| Crystal | Space group | System | Functional | Remark | Result | experiment |
|---|---|---|---|---|---|---|
| As2P | C2/m, no. 12 | mobile holes (h⁺) | HSE06 with spin–orbit coupling | - | Seebeck coefficient at 600 K (doping 1e+18 per cm³) 607 μV/K; Seebeck coefficient at 600 K (doping 1e+19 per cm³) 410 μV/K; Seebeck coefficient at 600 K (doping 1e+20 per cm³) 221 μV/K; Seebeck coefficient at 600 K (doping 1e+21 per cm³) 81 μV/K | - |
| Ta4RhNi | I422, no. 97 | - | WC | - | theoretical band gap 0.00 eV | - |
| Ag3SnF7 | Cm, no. 8 | 119Sn Mössbauer spectrum | DFT-r2SCAN | - | isomer shift against CaSnO3 or SnO2 (Sn) -0.28 mm/s; quadrupole splitting (Sn) -0.25 mm/s; field gradient Vzz (Sn) 2.86 ×10²¹ V/m²; field gradient's asymmetry (Sn) 0.45 | - |
| LaTiCu2Ga | I-4m2, no. 119 | constrained to the LaTiIr2Ga lattice | DFT-r2SCAN | - | resistivity at 300 K 102.5 μΩ cm | - |
| Ag9In2Sn | P4/mmm, no. 123 | - | DFT-r2SCAN | - | states at the Fermi level per eV per atom of its element (Ag 4d) 0.050; states at the Fermi level per eV per atom of its element (In 5s) 0.12; states at the Fermi level per eV per atom of its element (In 5p) 0.53; states at the Fermi level per eV per atom of its element (Sn 5s) 0.10; states at the Fermi level per eV per atom of its element (Sn 5p) 0.61 | - |
| CuMg2GaSe4 | I-42m, no. 121 | zinc incorporated on the gallium sublattice (Zn_Ga) | DFT-HSE06 | further charges may be stable | transition level above valence band (0/-1) 0.40 eV; transition level below conduction band (0/-1) 1.81 eV | - |
| Pb2SnSe3 | C2/m, no. 12 | - | HSE12 | - | theoretical band gap 0.44 eV | Pb2SnSe3 (alloy, Fm-3m): band gap = 0.1 eV (film, doped, 2 K, infrared Landau-level magneto-spectroscopy) |
| ZrVO4 | I4_1md, no. 109 | - | r²SCAN+U | - | electron effective mass 1.70 m_e | - |
| Hf2VMo2 | R-3m | +1.2% uniaxial strain along [11-20] | DFT-HSE06 | without LO-TO splitting | highest zone-center phonon 231 cm-1 | - |
| CrNi9Zn2 | P4/mmm | - | DFT-r2SCAN | - | plasma frequency 3.42 eV; rms Fermi velocity 2.70 ×10⁵ m/s; resistivity times mean free path 14.5 ×10⁻¹⁶ Ω m²; lowest plasma frequency 2.57 eV; highest plasma frequency 3.77 eV; resistivity times mean free path along best axis 11.9 ×10⁻¹⁶ Ω m² | - |
| Na3ErBi2Se6 | C2/m, no. 12 | - | r²SCAN+rVV10 shifted to the HSE06 gap | 4f levels left out | theoretical onset above band gap 0.53 eV; onset of direct absorption at 10 per μm 2.96 eV; direct absorption at 589 nm 0.00 per μm; efficiency of an ideal solar cell 0.5 μm thick by direct absorption 5.7 % | - |
| HfTi2Te6 | P-31m, no. 162 | - | r²SCAN+rVV10 | - | volume 28.4 Å³/atom | - |